Simulation summary

Q: What does r²SCAN+rVV10 give for LiTlOsCl6 in P-31c?
A: The maximum spin moment within an atomic sphere is 1.16 Bohr magnetons.

In experiments on Ba2Cu2CoO2S2 (I4/mmm), the ordered moment is 4.45 μB (for Co, powder neutron diffraction).
Task: estimate the DFT-r2SCAN result for Ba₂Cu₂CoO₂S₂ in I4/mmm, tetragonal.
Answer: maximum spin moment within an atomic sphere 2.38 Bohr magnetons

Task: estimate the r²SCAN+U result for Li₆V₂O₇ in P1̄, triclinic.
Answer: maximum spin moment within an atomic sphere 0.75 Bohr magnetons

Q: What does r²SCAN+U give for Ag₃Cu₂F₇ in I4/mmm, tetragonal?
A: The maximum spin moment within an atomic sphere is 0.79 Bohr magnetons.

Q: What does DFT-r2SCAN give for RuRh₂Pt₉ in P4/mmm, tetragonal?
A: The maximum spin moment within an atomic sphere is 1.71 Bohr magnetons.

Q: What does DFT-r2SCAN give for Ag4CuF5 in I4/m?
A: The maximum spin moment within an atomic sphere is 0.78 Bohr magnetons.

Task: estimate the DFT-r2SCAN result for Na3LiZnRuO6 in C2.
Answer: maximum spin moment within an atomic sphere 1.16 Bohr magnetons

Task: estimate the DFT-r2SCAN result for ZrCo3Ga2 in P-3m1.
Answer: maximum spin moment within an atomic sphere 1.21 Bohr magnetons